Calculated properties

DFT-PBEsol gives CaCu5-type LaCu5 (P6/mmm) an elastic constant C33 of 167.6 GPa, an elastic constant C44 of 33.80 GPa, a Poisson's ratio (Hill average) of 0.358, a longitudinal speed of sound in a polycrystal of 4.374 km/s, a transverse speed of sound in a polycrystal of 2.055 km/s and an elastic Debye temperature of 278.0 K. As measured, it has a Debye temperature of 258.9 K (Haucke compound, polycrystal, calorimetric, low-temperature calorimetry).
DFT-PBEsol predicts that wurtzite ZnO has an elastic constant C33 of 216.4 GPa, an elastic constant C44 of 35.29 GPa, a Poisson's ratio (Hill average) of 0.377, a longitudinal speed of sound in a polycrystal of 5.903 km/s, a transverse speed of sound in a polycrystal of 2.624 km/s and an elastic Debye temperature of 387.3 K. In experiments on it, the C33 is 211 GPa, the C44 is 42.5 GPa (at room temperature, on a single crystal), the Poisson's ratio is 0.357 (zincite, polycrystal, 298 K, 99% dense, ultrasonic interferometry), the longitudinal speed of sound is 6350 m/s, the transverse speed of sound is 2.73 km/s (303 K) and the Debye temperature is 415 K.